First-principles data

Pt2AsN3 [#4] / PET-MAD-S 1.6 (machine-learned potential) / volume: 13 Å³ per atom
chalcopyrite GaAs0.5P0.5 [#122], As antisite on the Ga site / r²SCAN with HSE06 band edges / transition level above valence band (-1/-2): 2.02 eV / transition level below conduction band (-1/-2): 0.04 eV
MnAuF3 [P1] / r²SCAN+U / density: 7.23 g/cm³ / energy above competing phases: 43 meV/atom / states at Fermi level: 0.07 per eV per atom
Sn7GeO16 [Immm], at 600 K / r²SCAN / median free path (heat carriers): 30 nm / median speed (heat carriers): 3.6 km/s / median lifetime (heat carriers): 8.1 ps
antifluorite dimagnesium silicide / GGA-PBEsol / volume: 21 Å³ per atom [measured: volume 21.22 Å³/atom (diffraction)]
CsRb(O2)Cl [#8] / r²SCAN+rVV10 shifted to the HSE06 gap / refractive index at long wavelengths: 1.53 / electronic permittivity: 2.34 / refractive index at 589 nm: 1.54 / birefringence at long wavelengths: 0.090 / birefringence at 589 nm: 0.096 / onset of direct absorption at 1 per μm: 5.09 eV
Sc3RhPt2 [#65] / r²SCAN / nearest neighbours (Sc–Rh): 2.79 Å / nearest neighbours (Sc–Pt): 2.82 Å
FeIr5 [Cmmm], +2.4% uniaxial strain along [100], other dimensions held / PET-OMat-S (machine-learned potential) / highest zone-centre vibration of the computed cell: 199.4 cm⁻¹ / energy relative to the unstrained cell: 9.839 meV/atom / uniaxial stress, positive in tension: 9.472 GPa
CoInTeO6 [P312], holes / r²SCAN+U+SOC / Seebeck coefficient at 900 K (doping 1e+18 per cm³): 856 μV/K / Seebeck coefficient at 900 K (doping 1e+19 per cm³): 658 μV/K / Seebeck coefficient at 900 K (doping 1e+20 per cm³): 460 μV/K / Seebeck coefficient at 900 K (doping 1e+21 per cm³): 263 μV/K
strontium metasilicate [#221] / r²SCAN / volume: 10 Å³ per atom [measured: SrSiO3 (C2/c): volume 14.92 Å³/atom (293 K, diffraction)]
YMgPdAu [F-43m] / r²SCAN / states at the Fermi level: 0.57 per eV per atom
aurous chloride [#141], (001) in-plane biaxial strain of +3%, no out-of-plane cell relaxation / SCAN / calculated band gap: 2.1 eV
SrAg2P4O12 [#125], 600 K / r²SCAN / lattice thermal conductivity (a): 1.1 W/(m K) / lattice thermal conductivity (b): 1.1 W/(m K) / lattice thermal conductivity (c): 1.0 W/(m K)
LaYAlGe [#38] / r²SCAN / site moments (La): 0.10 μB / site moments (Y): 0.12 μB
ordered Hf0.5Ti0.5N [#123], dilute O replacing N / r²SCAN (remark: with a chemical potential of -2.92 eV for the replaced atom) / heat of solution from its element: -4.59 eV
Nb2GaC(0001) (P6_3/mmc) on a HfO2(010) (Pbca) substrate / r²SCAN+rVV10 (remark: this method failed a lab check: work of separation) / work of separation: 3.07 J/m²
SrPtS3 [Pnma] / r²SCAN / electron density of states mass: 5.7 m_e / effective density of conduction states at 300 K: 3.4e+20 per cm³ / distance to the next conduction band: 0.00 eV / hole mass: 1.1 m_e / hole density of states mass: 1.7 m_e / effective density of valence states at 300 K: 5.5e+19 per cm³
Ti2AuC [R-3m] / r²SCAN / bulk modulus: 171 GPa
KLaZr2O6 [#12] / GGA-PBEsol / volume: 19 Å³ per atom
BaBeGeO4 [#8] / DD-PBE0 / calculated band gap: 7.2 eV
cubic lanthanum orthochromite / r²SCAN+U / net magnetic moment: 0.0 μB per atom
silver gallium germanium sulfide [#82] / r²SCAN (remark: without LO-TO splitting) / highest zone-center phonon frequency: 391 cm⁻¹
lithium tetrathiophosphate [#121] / GGA-PBEsol / density: 1.953 g/cm³ / mean distance to the nearest neighbour: 2.193 Å / lattice constant a: 5.545 Å / lattice constant c: 9.958 Å / mean distance from S to its nearest neighbour: 2.052 Å
EuHg2In [#225], 151Eu Mössbauer spectroscopy / r²SCAN / isomer shift against EuF3 (Eu): -9.9 mm/s / quadrupole coupling (Eu): 0.05 mm/s